Simulation summary

PBEsol+DMFT gives Ti2SSeTe2 (P3m1) an electronic specific-heat coefficient γ of 7.500 mJ/(mol K²). PBEsol+DMFT gives Mo2Si (I4/mcm) (+5.4% shear strain between [100] and [001]) an electronic specific-heat coefficient γ of 6.297 mJ/(mol K²). PBEsol+DMFT predicts that hexagonal SnNi3 has an electronic specific-heat coefficient γ of 7.032 mJ/(mol K²). In experiments on it, the Sommerfeld coefficient is 9 mJ/(mol K²) (from the heat capacity, on a polycrystal). PBEsol+DMFT predicts that V5Fe (P4/mmm) (on the lattice of Ta5Fe) has an electronic specific-heat coefficient γ of 40.776 mJ/(mol K²).